* Ba<sub>4</sub>GdO<sub>8</sub>Sb (Cmmm): r2SCAN E<sub>VBM</sub> − E<sub>VBM</sub>(opposite spin) 0.30 eV, absolute difference between majority- and minority-spin CBM energies 0.00 eV
* α-N<sub>4</sub>Si<sub>3</sub>, substitutional Be on the Si site (Be<sub>Si</sub>), site 6c at 0.09 0.83 0.29, in the growth that favours it most: r2SCAN with HSE06 band edges (remark: further charges may be stable) defect formation energy at the valence band maximum (q = 0) 4.40 eV, defect formation energy at the valence band maximum (q = -1) 5.38 eV, defect formation energy at the valence band maximum (q = -2) 7.23 eV
* hexagonal-diamond Ge (P6<sub>3</sub>/mmc), -1% uniaxial strain along [1-100]: r2SCAN lowest zone-centre optic mode frequency (negative when imaginary) 55.68 cm⁻¹
* 4H-I<sub>2</sub>Pb: r2SCAN r2SCAN band gap without spin-orbit coupling 2.64 eV; vs measured: I2Pb (P63mc): band gap 2.44 eV (nanostructure, 27 nm, band-edge photoluminescence peak wavelength)
* Al<sub>2</sub>CrMnRh<sub>4</sub> (P4/mmm), substitutional W on the Cr site (W<sub>Cr</sub>), 1 in 4: PBEsol+DMFT maximum PM-phase persistent d-shell moment 3.942 μ_B, maximum instantaneous local moment of a d shell 4.049 μ_B
* AlGa<sub>12</sub>Zn<sub>7</sub> (R-3): r2SCAN bare conduction-electron plasma energy E<sub>p</sub> 6.16 eV, minimum principal-axis bare plasma energy ħω_p,min 6.01 eV, lowest bulk plasmon energy 13.44 eV, −Re(ε)/Im(ε) at a wavelength of 633 nm 1.3, opaque-surface solar absorptance α<sub>sol</sub> 15 %, fraction of daylight transmitted by a 10-nm-thick film 9 %
* Ag<sub>6</sub>Si (P4/mmm): HSE06 bulk modulus B 86 GPa
* C<sub>8</sub>H<sub>12</sub>Br<sub>2</sub>Se (C2/c): r2SCAN+rVV10 2p-projected electron count per C site in the occupied bands 3.2, 1s-projected electron count per H site in the occupied bands 0.7, normalized first moment of the occupied H 1s projected density of states about the VBM -5.67 eV, 4p-projected electron count per Se site in the occupied bands 4.0, normalized first moment of the occupied Se 4p projected density of states about the VBM -2.26 eV, 4p-projected electron count per Br site in the occupied bands 5.2
* N<sub>4</sub>Si<sub>2</sub>W (R-3m): r2SCAN volume per atom 10.6 Å^3/atom
* AlPd<sub>12</sub>Pt<sub>3</sub> (P4/mmm): r2SCAN distance between the nearest palladium and aluminum atoms 2.71 angstrom, d<sub>NN</sub>(Pd–Pd) 2.71 angstrom, distance between the nearest palladium and platinum atoms 2.76 angstrom
* I<sub>4</sub>RbTlZn (P2<sub>1</sub>/m): r2SCAN+rVV10 mean atoms-in-molecules (AIM) basin volume for Rb 29.4 Å3, mean atoms-in-molecules (AIM) basin volume for Tl 34.4 Å3, mean atoms-in-molecules (AIM) basin volume for Zn 15.2 Å3, mean atoms-in-molecules (AIM) basin volume for I 50.6 Å3
* AlP (P4<sub>2</sub>/mnm), (001) face, 15.6 Å film: r2SCAN VBM depth below vacuum 5.78 eV